Calculated properties

According to HSE06, Mg4 Pt2 Sr1 Y1 (space group Amm2) has a computed band gap E_g of 0.00 eV.
According to HISS+SOC, Bi2 Ca5 O2 (space group P4/mmm) has a computed band gap E_g of 1.03 eV.
According to HSE06, In2Al2NP3 (space group Cm) has a computed band gap E_g of 0.00 eV.
According to HSE06, C₁₄H₃₂CaN₁₀O₁₆ (space group P-1) has a computed band gap E_g of 3.27 eV.
According to r2SCAN+rVV10, AgCl2 (space group C2/m) has a computed band gap E_g of 0.42 eV.
According to HSE06, Ac1 K1 O4 Ti1 (space group P4/nmm) has a computed band gap E_g of 4.09 eV.
According to rev-vdW-DF2, Al1 Cu4 Ti1 (space group Cmmm) has a computed band gap E_g of 0.00 eV.
According to r2SCAN, Fe1 Mn1 Sc1 Si2 Ta1 (space group Pmc2₁) has a computed band gap E_g of 0.00 eV.
According to HSE06, Li3 S4 V1 (space group P-43m) has a computed band gap E_g of 2.98 eV.
At the r2SCAN level, Ru1 Ta1 (space group P4/nmm) shows a computed band gap E_g of 0.00 eV.
At the LDA level, Sb10 Te3 (space group R-3m) shows a computed band gap E_g of 0.00 eV.
At the HSE06 level, Al1 Ni2 Ta1 (space group P4/mmm) shows a computed band gap E_g of 0.00 eV. When Al1 Ni2 Ta1 (Heusler, Fm-3m) is measured, the band gap is 0 eV (a metal, no gap).
According to HSE06, CaYCuZn (space group F-43m) has a computed band gap E_g of 0.00 eV.
According to r2SCAN+rVV10, In1 O6 Y3 (space group R-3) has a computed band gap E_g of 4.20 eV. As measured, Y1.5In0.5O3 (alloy, Ia-3) has a band gap of 4.7 eV (film, UV-vis transmission).
According to HSE06, Ca1 S2 Sr1 (space group Pmmn) has a computed band gap E_g of 3.42 eV.
At the HSE06 level, O6 Pd1 Sr1 Te1 (space group P312) shows a computed band gap E_g of 3.43 eV.